We ran r2SCAN + SOC on p-type transport in CuLaOS in No. 129 and found that its Seebeck coefficient α for a doping density of 1e+18/cm³ at 900 K is 742 uV/K, its Seebeck coefficient α for a doping density of 1e+19/cm³ at 900 K is 544 uV/K, its Seebeck coefficient α for a doping density of 1e+20/cm³ at 900 K is 347 uV/K and its Seebeck coefficient α for a doping density of 1e+21/cm³ at 900 K is 158 uV/K.

We ran r2SCAN+rVV10 on chalcopyrite AlAgSe2 and found that its cell volume per atom is 24.3 Å^3/atom. Experimentally, it has a volume of 23.83 Å³/atom (diffraction).